Computed values

Sr₄CdCuP₂As₂ (space group Pm, #6) by HSE06 -> volume 28.5 Å³ per atom
MgRh₂ZnGa₂ (space group P-3m1, #164) by BEEF-vdW -> volume 15.1 Å³ per atom
La₂Cu₂O₂TeSe (space group P4mm, #99) by r2SCAN -> volume 19.3 Å³ per atom
cinnabar-type HgSe (space group P3₂21, #154) by r2SCAN+D3(BJ)-ATM -> volume 26.8 Å³ per atom; vs observed: HgSe (F-43m): volume = 28.07 Å³/atom (diffraction)
Ga4PN2Sb (space group R3m) by PBEsol -> volume 16.9 Å³ per atom
Ir₃SbTe₂ (space group P-3m1, #164) by r2SCAN+D4 -> volume 20.3 Å³ per atom
BaMnAsF (space group P4/nmm, #129) by r2SCAN -> volume 21.9 Å³ per atom
BaCdSn₂Te₄ (space group P2/m, #10) by PBEsol -> volume 33.0 Å³ per atom
ScPd2Al4 (space group Pnma) by r2SCAN -> volume 16.6 Å³ per atom
Sc2BiSe (space group C2/m) by PBEsol -> volume 22.7 Å³ per atom
TiTa3Fe8 (space group R3m) by r2SCAN -> volume 13.3 Å³ per atom
LaY2In3Te6 (space group C2/m) by r2SCAN+rVV10 -> volume 34.3 Å³ per atom
YSi₂ (space group P6/mmm, #191) by r2SCAN+rVV10 -> volume 18.9 Å³ per atom; vs observed: volume = 17.53 Å³/atom (diffraction)
ScCoRuAl (space group F-43m, #216) by r2SCAN -> volume 14.2 Å³ per atom
Ti₂PdSb₃ (space group P-4m2, #115) by r2SCAN-L -> volume 20.5 Å³ per atom
TaVMoRh (space group F-43m, #216) by LDA -> volume 14.5 Å³ per atom
Ba₃TeO₆ (space group Fm-3m, #225) by r2SCAN -> volume 17.2 Å³ per atom
LiPd2Tl (space group I4/mmm) by r2SCAN -> volume 16.1 Å³ per atom
In₆AlAs₆P (space group R3m, #160), under biaxial strain of -2% in the (0001) plane by HSE06 -> volume 26.4 Å³ per atom
BaAlGe5O2N7 (space group P1) by r2SCAN -> volume 13.9 Å³ per atom
Y₂SiCl₂ (space group P-3m1, #164) by r2SCAN+rVV10 -> volume 26.1 Å³ per atom
In3Ga3As2P4 (space group Pmm2) by r2SCAN -> volume 23.7 Å³ per atom
Ti₃Te₄Se₂ (space group P3m1, #156) by r2SCAN+rVV10 -> volume 25.7 Å³ per atom
WNbGe₂ (space group P-6m2, #187) by r2SCAN -> volume 16.5 Å³ per atom